Calculated properties

## PdPt2Bi2 [R-3m, #166], +2% biaxial strain in the (0001) plane
OFR2 results
mean atomic volume: 21.3 Å^3/atom

## ZrSn(PO4)2 [C2/m, #12]
r²SCAN results
mean atomic volume: 14.0 Å^3/atom

## Pd8In2Ga [Immm, #71]
r²SCAN results
mean atomic volume: 16.2 Å^3/atom

## C2H12Ga2N2 [P21/c, #14], at 4 GPa
r2SCAN+rVV10 results
mean atomic volume: 7.7 Å^3/atom

## KAg2SbS4 [I-42m, #121]
HSE06+D3 results
mean atomic volume: 23.9 Å^3/atom
experiment: volume 25.01 Å³/atom (diffraction)

## In3SbTe2 [Immm], at 1.5 GPa
r2SCAN+SOC results
mean atomic volume: 28.6 Å^3/atom

## YAlO2S [P4mm]
LAK results
mean atomic volume: 14.9 Å^3/atom

## HfPtAl [P63/mmc, #194]
HSE06 results
mean atomic volume: 17.3 Å^3/atom